Computed values

C49 titanium disilicide (TiSi2); PBEsol+DMFT; electronic specific-heat coefficient γ 1.806 mJ/(mol K²) [observed: TiSi2 (Fddd): Sommerfeld coefficient 3.36 mJ/(mol K²) (from 1.6 to 22 K, from the heat capacity, on a single crystal)]
Ga₃GeSr₂Zn₄ (P4̄m2, #115); DFT-r2SCAN; formation energy relative to the convex hull 50 meV atom⁻¹; E_coh 2.58 eV atom⁻¹; DOS(EF) 0.36 per eV per atom; bare Sommerfeld coefficient 8.4 mJ/(mol K²); calculated density 5.90 g/cm3